Crystal	Symmetry	Case	expt.	Method	Remark	Result
La2Ni16Al	R3m	-	-	r2SCAN	-	energy above hull (E_hull) 39 meV atom⁻¹; cohesion energy 4.72 eV per atom; density of states at the Fermi level 0.97 per eV per atom; bare Sommerfeld coefficient 43.5 mJ/(mol K²); calculated density 8.46 g/cm^3
LaCoSb	Cmcm	-	-	r2SCAN	-	energy above hull (E_hull) 362 meV atom⁻¹; cohesion energy 4.40 eV per atom; density of states at the Fermi level 0.71 per eV per atom; bare Sommerfeld coefficient 5.01 mJ/(mol K²); calculated density 7.20 g/cm^3; formation enthalpy with spin-orbit coupling -0.662 eV per atom
Ca2MgPt2Sn3	Cm	-	-	r2SCAN	-	energy above hull (E_hull) 12 meV atom⁻¹; cohesion energy 4.20 eV per atom; density of states at the Fermi level 0.37 per eV per atom; bare Sommerfeld coefficient 6.88 mJ/(mol K²); calculated density 7.85 g/cm^3; formation enthalpy with spin-orbit coupling -0.809 eV per atom
a-Si29.3Ba13.2O28.7N28.7	-	-	-	r²SCAN+rVV10	a learned potential made the glass	S_vib(300 K) 2.08 k_B per atom; zero point energy E_ZP 91.1 meV atom⁻¹
Ruddlesden-Popper Ba2RuO4	-	-	-	r2SCAN	-	energy above hull (E_hull) 0.0 meV atom⁻¹; cohesion energy 5.40 eV per atom; density of states at the Fermi level 0.29 per eV per atom; bare Sommerfeld coefficient 4.76 mJ/(mol K²); calculated density 6.81 g/cm^3
Cu3AlS4	I-42m	-	-	PBEsol+DMFT	-	Sommerfeld parameter γ 15.792 mJ/(mol K²)
Cu2Ag6Zn3Si2	Pmma	-	-	r²SCAN, quasi-harmonic to first order, at constant pressure, with the electrons' part, if any	-	heat capacity at constant pressure at 300 K (r2SCAN) 325 J/(mol K)
ScYAuAg	F-43m	-	-	PBEsol	-	min. optical phonon freq. at Γ (imag. as negative) 52.71 1/cm; coefficient of linear expansion at 300 K averaged over the three principal axes 14.54 ppm/°C; macroscopic Grüneisen parameter at 300 K 2.075; heat capacity at 300 K under constant pressure 102.08 J/(mol K); entropy S at T = 298.15 K 191.04 J/(mol K)
VRu4Si3	P4/mmm	-	-	r2SCAN	-	energy above hull (E_hull) 11 meV atom⁻¹; cohesion energy 6.12 eV per atom; density of states at the Fermi level 0.17 per eV per atom; bare Sommerfeld coefficient 3.20 mJ/(mol K²); calculated density 8.91 g/cm^3
LiIO3	P42/n	-	LiIO3 (hexagonal, P63): heat capacity = 106 J/(mol K)	r2SCAN	-	heat capacity at constant volume (50 K) 23.5 J/(mol K); heat capacity at constant volume (100 K) 45.0 J/(mol K); heat capacity at constant volume (200 K) 76.0 J/(mol K); heat capacity at constant volume (298 K) 93.5 J/(mol K); heat capacity at constant volume (600 K) 114.5 J/(mol K); heat capacity at constant volume (1000 K) 120.5 J/(mol K)
Co2NiSi3P6	C2	-	-	PBEsol+DMFT	-	Sommerfeld parameter γ 17.92 mJ/(mol K²)
Mg4NiGa3	Pmm2	-	-	r2SCAN	-	energy above hull (E_hull) 78 meV atom⁻¹; cohesion energy 2.67 eV per atom; density of states at the Fermi level 0.31 per eV per atom; bare Sommerfeld coefficient 5.92 mJ/(mol K²); calculated density 4.28 g/cm^3
NbMoRuCo	F-43m	-	-	PBEsol+DMFT	-	Sommerfeld parameter γ 18.776 mJ/(mol K²)
Hf2Rh2In	P4/mbm	-	-	PBEsol+DMFT	-	Sommerfeld parameter γ 6.325 mJ/(mol K²)
antifluorite Li2O	-	-	density = 2.01 g/cm³ (fluorite, X-ray), bulk modulus = 82 GPa (300 K, from elastic constants by inelastic neutron scattering), heat capacity = 54.1 J/(mol K) (298 K)	r2SCAN	-	density ρ at T = 300 K 2.01 g/cm^3; static bulk modulus 87 GPa; volumetric elastic modulus at 0 K 80 GPa; volumetric elastic modulus at 300 K 78 GPa; constant-pressure heat capacity at 300 K 54.0 J/(mol K); specific heat c at T = 300 K 1.81 J g⁻¹ K⁻¹
HfZnGa	P63/mmc	-	-	r2SCAN	-	energy above hull (E_hull) 17 meV atom⁻¹; cohesion energy 4.00 eV per atom; density of states at the Fermi level 0.31 per eV per atom; bare Sommerfeld coefficient 2.22 mJ/(mol K²); calculated density 10.48 g/cm^3; formation enthalpy with spin-orbit coupling -0.440 eV per atom
Zn5Ga12Al2	C2/m	-	-	r2SCAN	-	energy above hull (E_hull) 108 meV atom⁻¹; cohesion energy 2.45 eV per atom; density of states at the Fermi level 0.30 per eV per atom; bare Sommerfeld coefficient 13.3 mJ/(mol K²); calculated density 5.80 g/cm^3
Cr3Si	Fm-3m	same cell size and shape as Co3Si	-	PBEsol+DMFT	-	Sommerfeld parameter γ 12.672 mJ/(mol K²)
SmCuSb2	P4/nmm	-	-	r2SCAN	4f levels left out	energy above hull (E_hull) 0.0 meV atom⁻¹; density of states at the Fermi level 0.29 per eV per atom; bare Sommerfeld coefficient 2.76 mJ/(mol K²); calculated density 8.08 g/cm^3; formation enthalpy with spin-orbit coupling -0.756 eV per atom
PdZn4	Cmmm	-	-	r2SCAN	-	energy above hull (E_hull) 105 meV atom⁻¹; cohesion energy 2.21 eV per atom; density of states at the Fermi level 0.24 per eV per atom; bare Sommerfeld coefficient 2.85 mJ/(mol K²); calculated density 8.58 g/cm^3
amorphous Zr67Si33 oxynitride with 22% N	-	-	-	r²SCAN+rVV10	a learned potential made the glass	S_vib(300 K) 2.03 k_B per atom; zero point energy E_ZP 80.8 meV atom⁻¹
Ca2AgBi	P4/mmm	-	-	r²SCAN+rVV10	-	energy above hull (E_hull) 128 meV atom⁻¹; cohesion energy 3.18 eV per atom; density of states at the Fermi level 0.27 per eV per atom; bare Sommerfeld coefficient 2.56 mJ/(mol K²); calculated density 6.06 g/cm^3; formation enthalpy with spin-orbit coupling -0.634 eV per atom
Sc3CoIrSn	I4/mmm	-	-	PBEsol+DMFT	-	Sommerfeld parameter γ 11.640 mJ/(mol K²)
Eu3Ga4Ge6	C2/m	-	-	r2SCAN	-	energy above hull (E_hull) 0.0 meV atom⁻¹; cohesion energy 3.68 eV per atom; density of states at the Fermi level 0.21 per eV per atom; bare Sommerfeld coefficient 6.4 mJ/(mol K²); calculated density 6.85 g/cm^3
Zr2Au2Zn15	R-3m	-	-	r2SCAN	-	energy above hull (E_hull) 3 meV atom⁻¹; cohesion energy 2.35 eV per atom; density of states at the Fermi level 0.25 per eV per atom; bare Sommerfeld coefficient 11.2 mJ/(mol K²); calculated density 9.03 g/cm^3; formation enthalpy with spin-orbit coupling -0.236 eV per atom
SrRhZn	P4/nmm	-	-	r2SCAN	-	energy above hull (E_hull) 11 meV atom⁻¹; cohesion energy 3.31 eV per atom; density of states at the Fermi level 0.37 per eV per atom; bare Sommerfeld coefficient 2.61 mJ/(mol K²); calculated density 6.00 g/cm^3
BiSc5Te4	Immm	-	-	r²SCAN+rVV10	-	energy above hull (E_hull) 61 meV atom⁻¹; cohesion energy 4.57 eV per atom; density of states at the Fermi level 0.66 per eV per atom; bare Sommerfeld coefficient 15.5 mJ/(mol K²); calculated density 6.16 g/cm^3; formation enthalpy with spin-orbit coupling -1.196 eV per atom
Mg2LaAg	F-43m	-	-	PBEsol	-	min. optical phonon freq. at Γ (imag. as negative) 91.36 1/cm; coefficient of linear expansion at 300 K averaged over the three principal axes 18.75 ppm/°C; macroscopic Grüneisen parameter at 300 K 1.685; heat capacity at 300 K under constant pressure 99.72 J/(mol K); entropy S at T = 298.15 K 160.08 J/(mol K)
Sc2ZnGa3	P3m1	-	-	r2SCAN	-	energy above hull (E_hull) 1 meV atom⁻¹; cohesion energy 3.63 eV per atom; density of states at the Fermi level 0.43 per eV per atom; bare Sommerfeld coefficient 6.12 mJ/(mol K²); calculated density 5.79 g/cm^3
CrB-type WB	-	-	density = 16 g/cm³ (β); WB (I41/amd): Sommerfeld coefficient = 2.12 mJ/(mol K²); WB (tetragonal, I41/amd): cohesive energy = 7.73 eV per atom (atomization energy from thermochemical data at 298 K); WB (α, tetragonal Bg α-MoB-type, I41/amd): formation enthalpy = -63 kJ/mol (298 K)	r2SCAN	-	energy above hull (E_hull) 15 meV atom⁻¹; cohesion energy 7.44 eV per atom; density of states at the Fermi level 0.38 per eV per atom; bare Sommerfeld coefficient 1.80 mJ/(mol K²); calculated density 15.62 g/cm^3; formation enthalpy with spin-orbit coupling -0.341 eV per atom
HfZr2Ni4Ge4	Immm	-	-	PBEsol+DMFT	-	Sommerfeld parameter γ 11.54 mJ/(mol K²)
AgInS2	P3m1	-	-	PBEsol	-	min. optical phonon freq. at Γ (imag. as negative) 57.33 1/cm; coefficient of linear expansion at 300 K averaged over the three principal axes 12.99 ppm/°C; basal-plane linear expansion coefficient α_⊥ at 300 K 11.67 ppm/°C; CTE ∥ c at 300 K 15.64 ppm/°C; macroscopic Grüneisen parameter at 300 K 1.548; heat capacity at 300 K under constant pressure 95.40 J/(mol K)